Computed values

1. NaAuBaTeSe (P2), -1.6% uniaxial deformation along [010]: hybrid DFT (HSE06) calculated min. direct gap 3.089 eV
2. hexagonal GaTe (P63/mmc), no spin: r²SCAN+rVV10 average volume per atom 30.4 Å³/atom; vs measured: GaTe (C2/m): volume 29.94 Å³/atom (diffraction)
3. MgGaAlTe4 (I-4): DFT (r2SCAN) formation energy per atom -0.66 eV/atom
4. Ti2PdP2 (P63/mmc): DFT (r2SCAN) number of electrons in occupied 3d states per Ti atom 3.0, centroid of the occupied Ti 3d PDOS (EF = 0) -2.33 eV, number of electrons in occupied 4d states per Pd atom 9.0, centroid of the occupied Pd 4d PDOS (EF = 0) -4.91 eV, number of electrons in occupied 3p states per P atom 3.9, centroid of the occupied P 3p PDOS (EF = 0) -4.43 eV
5. SrLaAu2Ge2 (Imm2): DFT (r2SCAN) abs(CQ) for La 22.2 MHz, maximum lanthanum nuclear quadrupole resonance (NQR) frequency 4.76 MHz, EFG Vzz (Ge) -3.83 ×10²¹ V/m², abs(CQ) for Ge 18.2 MHz, maximum germanium nuclear quadrupole resonance (NQR) frequency 3.00 MHz
6. Ga2VBr8 (C2/m): r²SCAN+U+rVV10 energy separation to the next valence band of the same spin 0.05 eV
7. stillwellite-type LaSiBO5 (P31), oxygen vacancy defect (v_O), under growth conditions most conducive to the defect, on the 3a site at (-0.05, 0.95, 0.45): r²SCAN with HSE06 band edges (remark: further charges may be stable) defect formation energy at the valence band maximum (q = +2) -6.28 eV, defect formation energy at the valence band maximum (q = +1) -1.67 eV, defect formation energy at the valence band maximum (q = 0) 1.51 eV
8. BaCd3Ga (I4mm): r²SCAN+rVV10 average volume per atom 26.1 Å³/atom
9. Li4CdGe2S7 (Cc): DFT (r2SCAN) calculated smallest valence-to-conduction band separation at the same k-point 3.09 eV; vs measured: band gap 3.6 eV (monoclinic, approximate)
10. half-Heusler ThPtSn, at 600 kelvin: DFT (r2SCAN) cutoff frequency for 50% of the phonon heat transport 48 cm-1, cutoff frequency for 90% of the phonon heat transport 129 cm-1
11. Ag3TiTe4 (P-43m): r²SCAN+rVV10 EFG Vzz (Ag) -4.06 ×10²¹ V/m², EFG asymmetry parameter η at the Ag site 0.00, EFG Vzz (Ti) 0.00 ×10²¹ V/m², EFG Vzz (Te) -18.8 ×10²¹ V/m², EFG asymmetry parameter η at the Te site 0.00
12. La3AgC (C2/m): DFT (r2SCAN) average QTAIM charge of La 1.07 e, average QTAIM charge of Ag -1.22 e, average QTAIM charge of C -1.98 e